Computed values

* Ca₂HgAsP (space group No. 36): r²SCAN+rVV10 average volume per atom 23.8 A^3/atom
* Zn₃Al₅ (space group No. 123): r²SCAN imaginary part of the interband dielectric function at 3 eV 8.1, imaginary part of the interband dielectric function at 5 eV 1.7
* Nb₂Pd₈As (space group No. 71): r²SCAN electric field gradient Vzz at Nb -6.95 ×10²¹ V/m², Nb quadrupolar asymmetry parameter ηQ 0.43, absolute value of eQV_zz/h at the niobium nucleus 53.8 MHz, maximum niobium nuclear quadrupole resonance (NQR) frequency 8.83 MHz, electric field gradient Vzz at As 12.8 ×10²¹ V/m², As quadrupolar asymmetry parameter ηQ 0.37
* Y₂Ga₆Al (space group No. 164): r²SCAN Fermi velocity vF (rms) 0.77 ×10⁶ m/s, electron–phonon coupling-weighted log-average phonon energy ħω_log 13 meV, Allen–Dynes root-mean-square phonon frequency ω2 17 meV, λ⟨(ħω)²⟩ 120 meV², median phonon energy weighted by α²F(ω)/ω 14 meV, phonon cutoff energy 41 meV
* Ni₃Cu (space group No. 62): r²SCAN N_3d(EF) of Ni in states/(eV·Ni atom) 1.10, N_3d(EF) of Cu in states/(eV·Cu atom) 0.23
* BaMg₂AuIn (space group No. 107): r²SCAN Ba 5p electron count per atom (filled states) 6.0, centroid of the occupied Ba 5p PDOS (EF = 0) -13.77 eV, Au 5d electron count per atom (filled states) 9.8, centroid of the occupied Au 5d PDOS (EF = 0) -4.67 eV, In 5s electron count per atom (filled states) 1.7, centroid of the occupied In 5s PDOS (EF = 0) -5.36 eV
* double perovskite strontium zinc tungstate (space group No. 14), lithium replacing strontium: r²SCAN with HSE06 band edges (remark: The perfect crystal gains by a distortion that a defect or a carrier set off in another calculation, so it is probably unstable at 0 K, and these numbers are for the undistorted form) (+1/-1) transition level above the valence band 0.93 eV, (+1/-1) transition level below the conduction band 3.65 eV
* CaCrF₆ (space group No. 148): r²SCAN+U Curie point 2.5 K, magnetic transition temperature from mean-field theory (MFT) 3.2 K, ΘCW 3.2 K, magnon bandwidth W 1.1 meV, spin wave stiffness D 4.0 meV Å², exchange stiffness constant 0.03 pJ/m
* Bi₂O₂Te (103)/InGaZnO₄ (112̄0) interface: r²SCAN+rVV10 with HSE06 band edges valence band lineup (film measured from the substrate) 1.96 eV, conduction band lineup (film measured from the substrate) -0.821 eV
* Zr2Ru3Al (space group P4/mmm): r²SCAN resistivity–mean free path product along the worst axis 16.0 ×10⁻¹⁶ Ω m²
* SrCoPuO₆ (space group No. 163): r²SCAN+U Pu magnetic moment 1.20 Bohr magnetons, O magnetic moment -0.07 Bohr magnetons
* FePd₃ (space group No. 166): r²SCAN E_f -0.09 eV atom⁻¹ [experiment: FePd3 (Pm-3m): formation enthalpy -63.99 kJ/mol (high-temperature direct synthesis calorimetry)]
* C15H15F3N2O2S (space group P-1): r²SCAN+rVV10 shifted to the HSE06 gap direct optical absorption onset E_onset at 1 μm⁻¹ 3.85 eV, calculated absorption onset relative to the band gap 0.08 eV, direct optical absorption onset E_onset at 10 μm⁻¹ 3.86 eV, α_direct at λ = 589 nm 0.00 per μm, ideal solar conversion efficiency of a 0.5 micron thick PV cell without phonon-assisted absorption 0.2 %
* Ga₂Al₂NP₃ (space group No. 156): HSE06 calculated E_gap 0.89 eV
* P63mc CdS(11-20) on I4/mmm Ba2HfS4(001): r²SCAN+rVV10 with HSE06 band edges valence band lineup (film measured from the substrate) 0.304 eV, conduction band lineup (film measured from the substrate) 0.873 eV
* lanthanum stannate (space group No. 227), gap: HSE06, wavelength: 589, thickness: 500: r²SCAN with independent particles and HSE06's gap, at long wavelengths static refractive index in the independent-particle approximation 1.98, long-wavelength birefringence in the independent-particle approximation 0.000
* BaSO₄ (100) (baryte type)–Ag (001) interface: r²SCAN+rVV10 with HSE06 band edges n-type Schottky barrier height 3.14 eV
* Mg₃Sc₂Al₈Te₈S₁₀ (space group No. 166): HSE06+D3 average volume per atom 24.4 A^3/atom
* Ru (101̄0)/Ti₃AlN (100): r²SCAN+rVV10 interfacial work of separation 4.64 J/m2, shortest film–substrate distance 2.36 Å, work function of the film minus that of the substrate 0.69 eV
* Hf₆RhGa₂ (space group No. 189): SevenNet-0 (machine-learned potential) C44 18.26 GPa, Poisson's ratio from the Hill-averaged bulk and shear moduli 0.452, longitudinal wave velocity of the polycrystalline aggregate 3.221 km s⁻¹, transverse sound velocity vt of the polycrystalline aggregate 0.956 km s⁻¹, Debye characteristic temperature from elastic data 119.7 K
* Ba₄ZnIn (space group No. 123): r²SCAN+rVV10 shear modulus G 9.4 GPa, elastic modulus (E) 23.5 GPa, Poisson coefficient 0.25, crystal density 4.50 g/cm^3, bulk modulus 15.2 GPa, universal anisotropy index A^U 0.42
* Li4AgNp3Se8 (space group R-3m): r²SCAN Ag magnetic moment -0.07 Bohr magnetons
* SrAgGe₂ (space group No. 62): r²SCAN CIELAB lightness L* 70, color coordinate a* 1, color parameter b* -4, chroma C* 4
* Tl₅PS₄F₂ (space group No. 38): r²SCAN+rVV10 mh* (∥ a) 0.62 m0, mh* (∥ b) 1.4 m0, hole eff. mass (c direction) 1.9 m0
* Rh₆Sn₃B₂Bi₂ (space group No. 189): r²SCAN shear modulus G 61.1 GPa, elastic modulus (E) 162 GPa, Poisson coefficient 0.32, crystal density 10.7 g/cm^3, bulk modulus 151 GPa, universal anisotropy index A^U 0.29
* CdBe₃Se₄ (space group No. 33), (130)-oriented surface: r²SCAN+rVV10 specific surface energy 0.56 J/m2
* trirutile Cr₂MoO₆, calculated at 600 K: r²SCAN+U median MFP of heat-carrying phonons 28 nm, median vg (heat carriers) 4.2 km s⁻¹, median lifetime of the phonons responsible for heat conduction 5.5 ps
* Ta₆Nb₂Au (space group No. 12): r²SCAN R at λ = 450 nm 53 %, R at λ = 550 nm 62 %, R at λ = 633 nm 66 %, R at λ = 650 nm 67 %
* Y2MgAu4Zn3 (space group P-4m2): r²SCAN E_f -0.58 eV atom⁻¹
* Hf5BN4 (space group I4/m): GGA-PBEsol crystal density 13.47 g/cm^3, energy relative to the most stable decomposition products 14 meV/atom, total density of states (TDOS) at EF 0.24 per eV per atom
* Ba₃Sn₂Ge₂ (space group No. 71): r²SCAN bare plasma frequency ωpl 2.82 eV, root mean square (RMS) electron velocity on the Fermi surface 4.14 ×10⁵ m/s, ρλ 29.9 ×10⁻¹⁶ Ω m², plasma frequency along the direction where it is lowest 1.46 eV, maximum plasma energy ħω_p 4.20 eV, resistivity scaling figure of merit ρλ for the best axis 15.3 ×10⁻¹⁶ Ω m²
* Sr₃Sn₁₃ (space group No. 38): r²SCAN average volume per atom 29.6 A^3/atom